{"compound": "ordered Mg0.75Hg0.25O", "space_group": "P-43m", "method": "vdW-DF3-opt1", "volume [Å³/atom]": 13.2}
{"compound": "ZnBe2Te3", "space_group": "Cc", "system": "(101)-oriented surface", "method": "r²SCAN+rVV10", "surface energy γ [J m-2]": 0.52}
{"compound": "MgAu2Sb", "space_group": "P4/mmm", "method": "DFT-r2SCAN", "calculated VBM–CBM gap [eV]": 0.00}
{"compound": "Zr3Mo3SiC5", "space_group": "R3m", "method": "DFT-r2SCAN", "ρ [g/cm³]": 7.32, "ΔE vs. competing phases [meV/atom]": 45, "cohesive energy of the solid [eV per atom]": 6.97}
{"compound": "Sr8Ga2O", "space_group": "C2/m", "method": "r²SCAN+rVV10", "volume [Å³/atom]": 39.0}
{"compound": "SbP4O12", "space_group": "C2/c", "method": "DFT-HSE06", "highest Sb on-site moment magnitude within atom-centered spheres [μ_B]": 0.21}
{"compound": "ordered CdSn0.5Si0.5As2", "space_group": "I-4", "method": "PET-OMAD-S (machine-learned potential)", "S-wave velocity of the polycrystalline material [km/s]": 2.187, "elastic-constant Debye temperature TD [K]": 246.3}
{"compound": "Ba3Te2O9", "space_group": "P6_3/mmc", "system": "nitrogen replacing oxygen, site multiplicity 6, Wyckoff letter h, frac. coords 0.86 0.71 0.25", "method": "r²SCAN with HSE06 band edges", "emission FWHM at 300 K for hole capture in charge state -1 [eV]": 0.64}
{"compound": "Pd14AuTe", "space_group": "Amm2", "method": "DFT-r2SCAN", "magnetic moment [μB per atom]": 0.15}
{"compound": "CaGaP", "space_group": "Pnma", "method": "DFT-r2SCAN", "electronic density of states at the Fermi level N(EF) [per eV per atom]": 0.050}
{"compound": "Ag2MnInS4", "space_group": "I-4", "method": "DFT-r2SCAN", "11 component of the elastic stiffness tensor in Voigt notation [GPa]": 69.5, "12 component of the elastic stiffness tensor in Voigt notation [GPa]": 59.0, "13 component of the elastic stiffness tensor in Voigt notation [GPa]": 56.5, "33 component of the elastic stiffness tensor in Voigt notation [GPa]": 66.5, "44 component of the elastic stiffness tensor in Voigt notation [GPa]": 16.4, "66 component of the elastic stiffness tensor in Voigt notation [GPa]": 20.0}
{"compound": "RbCO3", "space_group": "R-3c", "method": "DFT (LDA)", "remark": "without LO-TO splitting", "top zone-centre optical mode [1/cm]": 1476}
{"compound": "SrPdF4", "space_group": "I4/mcm", "method": "DFT-r2SCAN", "Sr-projected mean phonon frequency [1/cm]": 142, "Pd-projected mean phonon frequency [1/cm]": 188, "F-projected mean phonon frequency [1/cm]": 287}
{"compound": "Sr3ZnIn", "space_group": "Cmcm", "method": "DFT-r2SCAN", "plasma frequency along the a axis [eV]": 2.3, "plasma frequency along the b axis [eV]": 2.6, "Drude plasma energy ħω_p in the c direction [eV]": 2.3}
{"compound": "Bi4O7", "space_group": "P-1", "method": "BLYP", "calculated direct gap Eg,dir [eV]": 1.400, "experiment": "band gap = 1.89 eV (optical gap quoted from earlier work)"}
{"compound": "SrAlF5", "space_group": "P2_1/c", "system": "oxygen replacing fluorine, 4e site, x = 0.37, y = 0.01, z = 0.78, in the growth limit that most favours the defect", "method": "r²SCAN with HSE06 band edges", "formation energy (charge 0, Fermi level at VBM) [eV]": 1.74, "formation energy (charge -1, Fermi level at VBM) [eV]": 5.97}
{"compound": "kesterite-type Cu2ZnSnS4", "system": "antimony replacing tin", "method": "r²SCAN with HSE06 band edges", "no. of unpaired electrons for defect charge +1": 0.00, "no. of unpaired electrons for defect charge 0": 1, "no. of unpaired electrons for defect charge -1": 0.00}
{"compound": "UCuP2", "space_group": "I4/mmm", "method": "DFT-r2SCAN", "E_form [eV per atom]": -0.80}
{"compound": "monoclinic HfO2", "system": "complex formed by yttrium replacing hafnium and carbon replacing oxygen", "method": "DFT-HSE06", "remark": "shallow levels aren't counted", "lowest stable charge state [e]": -3}
{"compound": "Sr2AgSn", "space_group": "P4/mmm", "method": "DFT-r2SCAN", "calculated VBM–CBM gap [eV]": 0.00}
{"compound": "CaSn2P2", "space_group": "R-3m", "method": "r²SCAN+rVV10", "threshold photon energy ħω_ib for interband absorption [eV]": 0.53, "αs (opaque sample) [%]": 55, "daylight transmission at 10 nm thickness [%]": 28, "hyperbolic bandwidth [eV]": 0.00, "mean ε2 over 800–2500 nm (interband only, no Drude term)": 6.8}
{"compound": "Ca4Cu3Zn2P5", "space_group": "P6_3/mmc", "method": "DFT-r2SCAN", "11 component of the elastic stiffness tensor in Voigt notation [GPa]": 187, "12 component of the elastic stiffness tensor in Voigt notation [GPa]": 45.9, "13 component of the elastic stiffness tensor in Voigt notation [GPa]": 35.5, "33 component of the elastic stiffness tensor in Voigt notation [GPa]": 118, "44 component of the elastic stiffness tensor in Voigt notation [GPa]": 43.4}
{"compound": "RbSeO2F", "space_group": "P2_1/m", "system": "(001)-plane biaxial strain: +1.6%", "method": "TASK", "remark": "doubtful", "average electron effective mass [m_e]": 1.52}
{"compound": "LaRuRh2B", "space_group": "P4/mmm", "method": "DFT-r2SCAN", "L*": 76, "a* (CIELAB colour)": -2, "b* value": -4, "C* (CIELAB color)": 5}